| crystal | space group | case | functional | average volume per atom [Å^3/atom] | experimental value |
|---|---|---|---|---|---|
| Rb2PaPu2Se6 | C2/m, #12 | - | r2SCAN+rVV10 | 34 | - |
| SnTi2Te6 | P-31m, #162 | - | r2SCAN+rVV10 | 29 | - |
| MgZn3SeTe3 | R3m | - | GGA-PBEsol | 28 | - |
| MoSnS2Te2 | P-3m1, #164 | - | BEEF-vdW | 25 | - |
| Mg3HfTi2Ag6 | Cmmm, #65 | +1% uniaxial strain along [100] | GGA-PBEsol | 18 | - |
| HfSTe | C2/m, #12 | - | LDA | 26 | - |
| InGa2BN4 | R3m, #160 | - | HSE | 11 | - |
| C14H8Cl5O3PS | P-1 | - | r2SCAN+rVV10 | 14 | - |
| MgZr4InN2 | P-6m2 | - | r²SCAN | 18 | - |
| NaLi2Mn(CO3)(PO4) | P-1, #2 | - | r2SCAN+U | 11 | - |
| fergusonite LuNbO4 | C2/c | +2% uniaxial strain along [010] | GGA-PBEsol | 12 | - |
| NbWGe2Si2 | C2/m | -1.6% biaxial strain in the (001) plane | LDA | 14 | - |
| scheelite-type yttrium arsenate | - | - | r²SCAN | 12 | YAsO4 (I41/amd): volume 12.40 Å³/atom (diffraction) |
| Ca3Pd4Sn2 | C2/m, #12 | - | r²SCAN | 23 | - |
| Sc2MgPd4Ga | R-3m, #166 | - | r²SCAN | 16 | - |
| B2NP | I-42d, #122 | -2% uniaxial strain along [100] | r²SCAN | 8 | - |